Simulation summary

Q: What does r2SCAN shifted to the HSE06 gap give for orthorhombic perovskite TbRhO₃ (remark: 4f levels left out)?
A: The theoretical absorption threshold measured from the band-gap energy is 0.24 eV, the threshold energy for direct absorption of 10 per micrometer is 3.08 eV, the direct contribution to the absorption coefficient at 589 nm is 0.00 per μm and the ideal solar conversion efficiency of a 0.5 micron thick PV cell without phonon-assisted absorption is 6.8 %.

Task: estimate the r2SCANh result for V₅Ge₃ (I4/mcm, No. 140).
Answer: atomic volume 14.1 Å3/atom
In experiments on V5Ge3 (P63/mcm), the volume is 14.23 Å³/atom (diffraction).

Task: estimate the r2SCAN+rVV10 result for CdSb₂O₆ (P2, No. 3).
Answer: net magnetization 0.00 μ_B/atom

Task: estimate the r2SCAN result for UPd₂Al₃ (P6/mmm, No. 191).
Answer: interband ε_2 at 0.5 eV 42, interband ε_2 at 0.75 eV 38, interband ε_2 at 1 eV 46, interband ε_2 at 1.25 eV 39, interband ε_2 at 1.5 eV 25 and interband ε_2 at 2 eV 16

Task: estimate the r2SCAN result for Ca7Ni4Sn13 (P4/m).
Answer: E_f -0.52 eV per atom

Q: What does r2SCAN+rVV10 give for C₁₈H₃₂N₄O₄ (P1̄, No. 2)?
A: The elastic modulus c45 is 2.0 GPa, the elastic modulus c46 is -1.5 GPa and the elastic modulus c56 is -3.3 GPa.

Task: estimate the r2SCAN result for Y8RhPt5 (I-4).
Answer: electric field gradient V_zz at Rh -12.2 ×10²¹ V/m² and EFG asymmetry parameter η at the Rh site 0.00

Q: What does r2SCAN+rVV10 give for Cs₂MnPo₂ (Ibam, No. 72)?
A: The Mn-projected spin moment magnitude from a calculation with spin-orbit coupling is 4.38 Bohr magnetons.

Q: What does derived from HSE06, and from the study of self-trapping (r2SCAN+rVV10, with the carrier's self-interaction removed), with any spin-orbit correction give for K19BaO(CN2)8F3 (Cm)?
A: The theoretical conduction band minimum relative to the small hole polaron level, with any spin-orbit correction to E_g is 2.85 eV.

Q: What does r2SCAN+rVV10 give for K₃Ce₂YS₆ (C2/m, No. 12)?
A: The effective mass of electrons along the ab-plane normal is 1.1 m₀, the electron effective mass along the a axis is 1.5 m₀ and the electron mass parallel to the b-axis is 1.5 m₀.

Q: What does r2SCAN+rVV10 give for InGeF₅ (C2/m, No. 12)?
A: The In 5s PDOS per atom integrated over occupied states is 0.4, the band center ε_5s − E_VBM of occupied In states is -6.38 eV, the In 5p PDOS per atom integrated over occupied states is 0.5, the band center ε_5p − E_VBM of occupied In states is -4.66 eV, the Ge 4s PDOS per atom integrated over occupied states is 1.9 and the band center ε_4s − E_VBM of occupied Ge states is -4.46 eV.

Task: estimate the r2SCAN result for VRuRhGa (F4̄3m, No. 216).
Answer: atomic volume 13.5 Å3/atom